Calculated properties

Task: estimate the r2SCAN + SOC result for Ti3MnAl2 in Cmmm.
Answer: spin-only saturation magnetization μ₀M_s 0.13 T

Task: estimate the DFT-r2SCAN result for Ta2PtAl in Immm.
Answer: reflectance (λ = 450 nm) 55 %, reflectance (λ = 550 nm) 52 %, reflectance (λ = 633 nm) 57 % and reflectance (λ = 650 nm) 59 %

Q: What does DFT-PBEsol give for Lu2WMo in P4mm?
A: The Debye characteristic temperature from elastic data is 250.4 K.

Task: estimate the r2SCAN and PBEsol+U result for CrAsTe in P213 (remark: signs depend on the cell's orientation).
Answer: piezoelectric constant d14 1.1 pC/N

Task: estimate the DFT-r2SCAN result for a (011)-oriented Hf3GaN surface in Cmcm.
Answer: surface formation energy 2.1 J/m2

Task: estimate the DFT-r2SCAN result for MoRh4 in I4/m.
Answer: electric field gradient (EFG) Vzz at molybdenum nuclei -0.43 ×10²¹ V/m², Mo-site field-gradient asymmetry parameter 0.00, magnitude of the Mo quadrupole coupling constant 0.228 MHz, highest ν_NQR(Mo) 0.069 MHz, electric field gradient (EFG) Vzz at rhodium nuclei -2.01 ×10²¹ V/m² and Rh-site field-gradient asymmetry parameter 0.89

Q: What does r2SCAN+SOC give for a (010)-oriented Ta2W4Mo surface in Cm (t_film = 6.7 Å)?
A: The DOS within ~0.2 eV of EF is 0.878 states/eV per atom.

Task: estimate the r2SCAN+rVV10 result for C10H22O4SeSn2 in P-1.
Answer: electric field gradient (EFG) Vzz at selenium nuclei -64.7 ×10²¹ V/m² and Se-site field-gradient asymmetry parameter 0.46

Q: What does r2SCAN+rVV10 give for ZrTi2Te4 in C2/m?
A: The elastic modulus c46 is 7.2 GPa.

Task: estimate the r2SCAN+D3(BJ) result for C2N2S2Se in Pnma (at 1.5 gigapascals).
Answer: mean atomic volume 18 Å3/atom
Measurements on C2N2S2Se (Pnma) at ambient pressure find a volume of 20.39 Å³/atom (diffraction).

Task: estimate the DFT-r2SCAN result for InTa2S4 in Imm2.
Answer: elastic modulus c44 16.4 GPa, elastic modulus c55 58.7 GPa and elastic modulus c66 8.2 GPa

Q: What does r2SCAN+D4 give for Bi4Se3S3 in Pmc21?
A: The bulk modulus B0 is 33 GPa.

Q: What does DFT-r2SCAN give for AgIn in C2/m?
A: The L* value is 90, the a* (CIELAB colour) is 2, the CIE b* is -1 and the chroma in the CIE L*a*b* colour space is 2.

Task: estimate the r2SCAN+rVV10 result for Ba2CaAs2 in P21/c.
Answer: effective electron mass at 11° to the [10−1] direction 0.58 mₑ, electron effective mass along b 2.2 mₑ and effective electron mass at 22° to the [101] direction 2.5 mₑ

Task: estimate the DFT-PBEsol result for Al5P2AsSb2 in Imm2.
Answer: hole eff. mass (directional harmonic avg.) 0.240 mₑ, arithmetic mean of the Voigt and Reuss shear moduli 36.05 GPa, Young's modulus (Voigt–Reuss–Hill average) 91.98 GPa, Hill-averaged Poisson ratio 0.276 and estimated Vickers hardness (empirical correlation) 5.443 GPa

Task: estimate the PBEsol+DMFT at 600 K with a fixed double counting result for Ti2VN3 in Immm.
Answer: magnetic-ion PDOS normalized to the total DOS at the poorer DMFT gap edge (0 when the gap is absent or determined by a wide band) 0.00 %

Task: estimate the DFT-HSE06 result for Fe5Pt3 in I4/mmm.
Answer: DOS within ~0.2 eV of EF 0.467 states/eV per atom, electron spin polarization in an energy window around EF -52.24 % and maximum local spin moment 3.417 μB

Task: estimate the r2SCAN+rVV10 result for C6H8ClNO2 in P-1.
Answer: electric field gradient (EFG) Vzz at nitrogen nuclei 2.06 ×10²¹ V/m², N-site field-gradient asymmetry parameter 0.26, magnitude of the N quadrupole coupling constant 1.02 MHz, highest ν_NQR(N) 0.829 MHz, electric field gradient (EFG) Vzz at chlorine nuclei -3.50 ×10²¹ V/m² and Cl-site field-gradient asymmetry parameter 0.99

Task: estimate the DFT-r2SCAN result for DyNiAl4 in Cmcm.
Answer: free-carrier plasma frequency 4.41 eV, RMS Fermi velocity 6.16 ×10⁵ m/s, ρ·λ 16.7 ×10⁻¹⁶ Ω m², lowest plasma frequency ωp 2.96 eV, ħω_p (max) 5.18 eV and best-axis ρλ 12.3 ×10⁻¹⁶ Ω m²

Task: estimate the DFT-r2SCAN result for Cs3AlGe2O7 in C2/c.
Answer: energy above hull (E_hull) 0.0 meV atom⁻¹, atomisation energy per atom 4.79 eV/atom and mass density 4.42 g cm⁻³

Task: estimate the r2SCAN with HSE06 band edges result for interstitial Be in SrBe3O4 in P-62c (in the growth that favours it most).
Answer: defect formation energy E^f for a mid-gap Fermi level 1.65 eV

Q: What does DFT-r2SCAN give for LaP2 in Cc?
A: The elastic modulus c46 is 2.6 GPa.

Task: estimate the r2SCAN+U result for MnSbPoO6 in Cc.
Answer: magnitude of the Sb quadrupole coupling constant 104 MHz, highest ν_NQR(Sb) 30.7 MHz, electric field gradient (EFG) Vzz at polonium nuclei 16.6 ×10²¹ V/m² and Po-site field-gradient asymmetry parameter 0.54

Task: estimate the DFT-r2SCAN result for the V 2p core level of ZrVO4 in P2/c (reference: vanadium, in space group 229).
Answer: initial-state core-level shift 1.74 eV

Task: estimate the DFT-PBEsol result for Tl2ZrCl4I2 in C2/m.
Answer: bulk modulus B0 13 GPa

Task: estimate the DFT-r2SCAN result for the (0001) surface of La4Pt6O19 in P-3m1.
Answer: surface formation energy 0.7 J/m2

Q: What does DFT-r2SCAN give for DyCo2B2 in I4/mmm?
A: The bare conduction-electron plasma energy Ep is 4.40 eV, the lowest principal unscreened plasma frequency is 3.93 eV, the lowest plasmon frequency is 14.70 eV, the fraction of incident sunlight absorbed by an opaque specimen is 47 %, the visible light transmittance of a 10 nm film is 30 % and the bandwidth of hyperbolic dispersion is 0.00 eV.

Task: estimate the DFT-r2SCAN result for Ba5SrPd in Immm.
Answer: mean atomic volume 57 Å3/atom

Task: estimate the r2SCAN+rVV10 result for Sr2Au2Sb in Immm.
Answer: mean atomic volume 27 Å3/atom

Task: estimate the r2SCAN+rVV10 result for SrAt3 in P21/m.
Answer: exfoliation energy 15.3 meV/Å², exfoliation energy E_exf 60 meV atom⁻¹, monolayer DOS at EF 0.11 per eV per atom, Φ_monolayer 5.12 eV and out-of-plane distance between a layer's outermost nuclei 7.67 Å

Q: What does DFT-PBEsol give for HfZrNi2Si4 in P4mm?
A: The mean atomic volume is 15 Å3/atom.

Task: estimate the r2SCAN+rVV10 result for C11H14O3S2 in P21.
Answer: elastic modulus c11 15.6 GPa, elastic modulus c12 9.5 GPa, elastic modulus c13 9.4 GPa, elastic modulus c22 19.0 GPa, elastic modulus c23 9.4 GPa and elastic modulus c33 14.6 GPa